Computed values

According to r²SCAN, IrP<sub>4</sub> [P2<sub>1</sub>/c] has a resistivity times mean free path along worst axis of 125 ×10⁻¹⁶ Ω m². According to r2SCAN+rVV10, GaSiS3 [P-31m] (at 600 K) has a frequency below which heat is carried (50%) of 43 cm-1 and a frequency below which heat is carried (90%) of 152 cm-1. According to r²SCAN, BaMgZn2Ga [Imm2] has an absorption of a small sphere in water (400 to 700 nm) of 18 μm²/μm³ and an absorption of a small sphere in water (700 to 1350 nm) of 6.2 μm²/μm³. According to HSE06, the point defect V<sub>Sn</sub> in O<sub>60</sub>Zn<sub>20</sub>Sn<sub>20</sub> glass (avg. over sites) (remark: this method failed its lab check; a learned potential made the glass) has a transition level above valence band (-2/-3) of 2.14 eV, a transition level below conduction band (-2/-3) of 0.36 eV, a transition level above valence band (-3/-4) of 1.67 eV, a transition level below conduction band (-3/-4) of 0.83 eV, a transition level above valence band (-2/-4) of 1.91 eV and a transition level below conduction band (-2/-4) of 0.60 eV. At the rVV10 level, C<sub>14</sub>H<sub>14</sub>Cl<sub>2</sub>ZnN<sub>2</sub>O [P-1] (remark: doubtful) shows a mean electron effective mass of 5.94 electron masses. At the r2SCAN shifted to the HSE06 gap level, BaSrV<sub>4</sub>N<sub>8</sub> [P-31m] shows a calculated onset above band gap of 0.10 eV, an onset of direct absorption at 10 per μm of 2.71 eV, a direct absorption at 589 nm of 0.00 per μm and an efficiency of an ideal solar cell 0.5 μm thick by direct absorption of 12.8 %. According to r²SCAN, Zr<sub>4</sub>IrPt [P4/mcc] has a mean Bader basin volume (Zr) of 17.8 Å³, a mean Bader basin volume (Ir) of 25.2 Å³ and a mean Bader basin volume (Pt) of 25.1 Å³. According to r²SCAN, Ba2BiO4 [I4/mmm] has a colour CIELAB (L*) of 39, a colour CIELAB (a*) of -4, a colour CIELAB (b*) of -12 and a colour CIELAB (C*) of 13. At the r2SCAN + spin-orbit coupling level, Ba<sub>5</sub>Sn<sub>3</sub> [I4/mcm] (remark: The undoped crystal's own electrons and holes change the coefficient by 10 μV/K or more up to 10²⁰ per cm³ at 300 K, up to 10²⁰ at 600 K and up to 10²¹ at 900 K, and the second set's often at heavier doping and lower temperature too. Those values hang on the overlap, and on giving electrons and holes the same relaxation time. r2SCAN can close a real gap. HSE06 gives these bands no gap) shows a undoped carriers of each sign (300 K) of 1.3e+20 per cm³, a undoped carriers of each sign (600 K) of 2.1e+20 per cm³ and a undoped carriers of each sign (900 K) of 3.3e+20 per cm³. Experimentally, unstrained CaTiO3 (I4/mcm) has a volume of 11.76 Å³/atom (298 K, diffraction). According to rigid-ion Morse (force field), tetragonal CaTiO<sub>3</sub> perovskite (-2.25% axial strain in the [001] direction) has a volume of 11.2 Å³ per atom. As measured, CaO (Fm-3m) has a cohesive energy of 5.43 eV per atom and a density of 3.35 g/cm³ (theoretical density). According to r²SCAN, B1 CaO has an energy above hull of 0.0 meV/atom, a cohesive energy of 5.68 eV/atom and a density of 3.38 g/cm³. According to r²SCAN, Ni<sub>2</sub>AuIn [I-4m2] has a states at the Fermi level of 0.50 per eV per atom. At the r²SCAN level, the neutral point defect V<sub>Co</sub> in Zr<sub>3</sub>Co [Cmcm] (Co-rich conditions) shows a formation energy of 1.27 eV. At the r2SCAN+rVV10 level, Am(H<sub>2</sub>SO<sub>4</sub>)<sub>2</sub>(HSO<sub>4</sub>)<sub>2</sub> [P-1] shows an electrons per atom (filled shells, S 3p) of 0.9, a band centre from the valence band top (filled shells, S 3p) of -10.69 eV, an electrons per atom (filled shells, O 2p) of 4.3 and a band centre from the valence band top (filled shells, O 2p) of -7.69 eV. According to r2SCAN+U, Co2Pt2O7 [Fd-3m] (at 600 K) has a frequency below which heat is carried in 100 nm grains (50%) of 79 cm-1 and a frequency below which heat is carried in 100 nm grains (90%) of 309 cm-1. At the r2SCAN+rVV10 with HSE06 band edges level, a Fm-3m CaS(100)/Fm-3m CaTe(100) junction shows a valence offset (film less substrate) of -0.989 eV and a conduction offset (film less substrate) of 0.382 eV.